Computed values

| Formula | Symmetry | System | Functional | Remark | Result | expt. |
|---|---|---|---|---|---|---|
| Ru2La2B2C | C2/m | - | r2SCAN | - | shear modulus 48.5 GPa; Young's modulus 127 GPa; Poisson ratio 0.31; density 7.21 g/cm³; hydrostatic bulk modulus 110 GPa; universal anisotropy index 0.54 | - |
| PdNi6V | P4/mmm | - | r2SCAN with spin–orbit coupling | - | orbital moments (spins along c, V) -0.006 μB; orbital moments (spins along a, V) -0.004 μB; orbital moments (spins along a, Pd) 0.013 μB | - |
| Mo3W13 | Amm2 | - | r2SCAN | - | bulk modulus 311 GPa | - |
| Co2FeAl(100) [Fm-3m] grown on aluminum antimonide (100) [F-43m] | - | - | r2SCAN+rVV10 | this method failed a lab check: work of separation | work of separation 3.01 J/m² | - |
| AlGaS3 | Cc | - | r2SCAN | - | lattice constant a 11.27 Å; lattice constant b 6.469 Å; lattice constant c 7.033 Å; density 2.925 g/cm³; mean distance to the nearest neighbour 2.230 Å; β of the conventional cell 121.3 ° | - |
| Ga2Li3 | R-3m | - | r2SCAN | - | resistivity times mean free path along worst axis 18.1 ×10⁻¹⁶ Ω m² | - |
| MgTiIr2 | Fm-3m | - | r2SCAN | - | mean Bader basin volume (Mg) 4.6 Å³; mean Bader basin volume (Ti) 8.6 Å³; mean Bader basin volume (Ir) 22.5 Å³ | - |
| scandium digermanide | Cmcm | -0.8% isotropic strain within the (001) plane | r2SCAN | - | longest distance from Sc to its first shell of neighbours 3.050 Å; strain normal to the (001) plane 0.450 % | - |
| BiPt2Sc2Sb | P-4m2 | - | PET-OMAD-S (machine-learned potential) | - | volume 22 Å³/atom | - |
| chalcopyrite zinc silicon arsenide | - | - | r2SCAN | - | strongest Raman line 135 cm-1; strongest Raman line percent of area 32; strongest Raman line efficiency 1400 ×10⁻⁹ per cm per sr; total Raman efficiency 4200 ×10⁻⁹ per cm per sr; mean electronic permittivity 11.02 | electronic permittivity 10.475 (along c) |
| chalcopyrite copper gallium sulfide | I-42d | - | Boltzmann equation in r2SCAN+rVV10 | - | share of the lattice thermal conductivity that is tunnelling between modes at 300 K by the Boltzmann equation in r2SCAN 1.00 %; ratio of the best direction's lattice thermal conductivity to the worst's at 300 K by the Boltzmann equation in r2SCAN 1.12; lattice thermal conductivity in its worst direction at 300 K by the Boltzmann equation in r2SCAN 12.04 W/(m K); mean width of the phonons, as a share of their frequency, at 300 K by the Boltzmann equation in r2SCAN 2.20 %; mean lattice thermal conductivity in r2SCAN with dispersion forces at 300 K 12.5 W/(m K) | thermal conductivity 9.3 W/(m K) (295 K) |
| Mg2ZnBN3 | P63/mmc | -2.25% biaxial strain in the (0001) plane, other dimensions held | r2SCAN | - | hole mass (harmonic mean over directions) 0.478 m_e; energy relative to the unstrained cell 12.34 meV/atom; mean in-plane stress, positive in tension -7.417 GPa | - |
| tolovkite (IrSbS) | P213 | - | PBEsol | without LO-TO splitting | top optical phonon 356 cm-1 | - |
| Zr3S2Se4 | R3 | under 0.5 GPa pressure | SevenNet-l3i5+D3(BJ) (machine-learned potential) | - | lowest optical phonon at the zone centre (negative if imaginary) 67.95 cm⁻¹ | - |
| MoTi5N6 | C2/m | - | r2SCAN | - | energy of formation -1.7 eV/atom | - |
| I4/mcm CuAl2(101) on Fm-3m MgO(100) | - | - | r2SCAN+rVV10 | this method failed a lab check: work of separation | work of separation 0.72 J/m² | - |
| Cd6Hg2S7Se | P3m1 | - | r2SCAN0 | - | computed band gap 2.2 eV | - |
| Ni4Pt3 | R-3m | double counting: fixed, bands: pbesol, kelvin: 600 | PBEsol+DMFT at 600 K with a fixed double counting, paramagnetic | - | paramagnet's gap by DMFT 0.0 eV; mass enhancement by DMFT 2.10; electronic heat capacity coefficient γ by DMFT, per formula unit 77.5 mJ/(mol K²); paramagnet's largest lasting local moment along one axis by DMFT 0.46 μB; largest instantaneous local moment along one axis by DMFT 1.06 μB | - |
| IrRh2MnO8 | Cmmm | - | r2SCAN+U | - | mean Bader charge (Mn) 2.03 e; mean Bader charge (Rh) 1.66 e; mean Bader charge (Ir) 2.01 e; mean Bader charge (O) -0.92 e | - |
| Sn3Cu2 | R-3c | - | r2SCAN | - | computed band gap with spin-orbit coupling 0.00 eV | - |
| C6H5FN2O2 | P21/c | - | r2SCAN+rVV10 | - | mean electron mass 3.60 m_e | - |
| CaPoO3 (110) | Pnma | - | r2SCAN | - | surface energy 0.7 J/m2 | - |
| TiCs2Se3 | Cmcm | - | TASK | doubtful | hole mass (harmonic mean over directions) 0.597 m_e | - |
| ScZrRuIr | F-43m | - | revTPSS | - | volume 17 Å³/atom | - |